## LaCoIr (C2/m), 193Ir Mössbauer spectrum
r2SCAN results
average isomer shift relative to Ir metal: 1.31 mm/s

## monoclinic Pd2As2O7 (C2/m, #12)
r2SCAN results
formation energy per atom: -0.90 eV/atom

## monoclinic C13H8ClNO4 (Cc, #9)
r²SCAN+rVV10 results
V_zz(N): -2.17 ×10²¹ V/m²
electric field gradient asymmetry η at the nitrogen nucleus: 0.16
absolute value of the nuclear quadrupole coupling constant of nitrogen: 1.07 MHz
highest nuclear quadrupole resonance frequency of nitrogen: 0.849 MHz
V_zz(Cl): 35.2 ×10²¹ V/m²
electric field gradient asymmetry η at the chlorine nucleus: 0.16

## rhombohedral Ba2SiSb6 (R-3m, #166)
r2SCAN results
formation energy per atom: -0.33 eV/atom

## monoclinic NbTi5N6 (C2/m, #12)
r2SCAN results
electronic density of states at the Fermi level N(E_F): 0.43 per eV per atom

## rhombohedral Sn4Sb3 (R-3m, #166)
r²SCAN+rVV10 results
compression modulus: 48 GPa

## monoclinic Ru2Gd5O12 (C2/m, #12)
r2SCAN results
net magnetic moment μ: 0.00 μ_B/atom

## Pt (001)/CaCO3 (10−14) (calcite structure) stack
r²SCAN+rVV10 results
interfacial distance: 2.18 Å

## (100)-oriented monoclinic GaSr2 surface (C2/m, #12)
r²SCAN+rVV10 results
WF: 2.84 eV

## monoclinic Cd2PCl2 (P21/c, #14)
r2SCAN results
mean Bader atomic volume of cadmium: 20.4 Å³
mean Bader atomic volume of phosphorus: 24.1 Å³
mean Bader atomic volume of chlorine: 28.4 Å³

## Ca3Ti2O7 (Cmc21)
r2SCAN results
effective electron mass in the c direction: 0.56 m_0
electron effective mass along b: 0.72 m_0

## monoclinic OsTl2Cl4F2 (C2/m, #12)
r²SCAN+rVV10 results
V_zz(Tl): -4.62 ×10²¹ V/m²
electric field gradient asymmetry η at the thallium nucleus: 0.72
V_zz(Cl): 16.5 ×10²¹ V/m²
electric field gradient asymmetry η at the chlorine nucleus: 0.16
absolute value of the nuclear quadrupole coupling constant of chlorine: 32.5 MHz
highest nuclear quadrupole resonance frequency of chlorine: 16.3 MHz

## tetragonal AgCsO (I4/mmm, #139)
r²SCAN+rVV10 results
V_zz(Cs): -10.6 ×10²¹ V/m²
electric field gradient asymmetry η at the cesium nucleus: 0.87
absolute value of the nuclear quadrupole coupling constant of cesium: 0.882 MHz
highest nuclear quadrupole resonance frequency of cesium: 0.174 MHz
V_zz(Ag): -23.4 ×10²¹ V/m²
electric field gradient asymmetry η at the silver nucleus: 0.15

## monoclinic La6P2OSe3 (C2/m, #12)
r²SCAN+rVV10 results
C44: 77.3 GPa
C55: 39.9 GPa
C66: 32.8 GPa
C15: 20.8 GPa
C25: -12.6 GPa
C35: -10.4 GPa

## monoclinic Sn2In2Au3 (C2/m, #12)
r2SCAN results
average partial charge on gold by Bader partitioning: -0.82 e
average partial charge on indium by Bader partitioning: 0.54 e
average partial charge on tin by Bader partitioning: 0.68 e

## orthorhombic SnAg2SSe2 (Cmc21, #36)
HSE06 results
formation energy per atom: -0.32 eV/atom

## orthorhombic B (Pnnm, #58)
HSE06 results
calculated lowest direct bandgap: 2.38 eV
observed: band gap 2.1 eV (near-infrared and optical absorption edge)

## monoclinic IrMgBi2O6 (P21/c, #14)
HSE06 results
maximum absolute site-projected moment within Ir spheres: 0.50 Bohr magnetons

## hexagonal BaSi2 (P6/mmm, #191)
BEEF-vdW results
lowest zone-center optical phonon frequency (negative if imaginary): -84.44 cm⁻¹

## NbRu (Pmma)
r2SCAN results
electronic density of states at the Fermi level N(E_F): 0.36 per eV per atom

## rhombohedral ScMg2BiO6 (R3, #146)
r2SCAN results
highest linear electro-optical (Pockels) coefficient: 4.56 pm/V
largest EO figure of merit n³r: 42.1 pm/V
largest electro-optic n³r normalised to the permittivity along the field: 3.00 pm/V

## orthorhombic Ni5LaGe2 (Immm, #71)
r2SCAN results
imaginary part of the dielectric constant due to interband transitions at 0.5 eV: 75
imaginary part of the dielectric constant due to interband transitions at 0.75 eV: 54
imaginary part of the dielectric constant due to interband transitions at 1 eV: 47
imaginary part of the dielectric constant due to interband transitions at 1.25 eV: 36
imaginary part of the dielectric constant due to interband transitions at 1.5 eV: 29
imaginary part of the dielectric constant due to interband transitions at 2 eV: 16

## LaRhIrGe2 (I-4m2)
r2SCAN results
volume-normalised absorption cross-section of a small spherical particle in water over 400–700 nm: 15 μm²/μm³
volume-normalised absorption cross-section of a small spherical particle in water over 700–1350 nm: 6.7 μm²/μm³

## ScZrGe (P4/nmm)
r2SCAN results
formation energy per atom: -0.75 eV/atom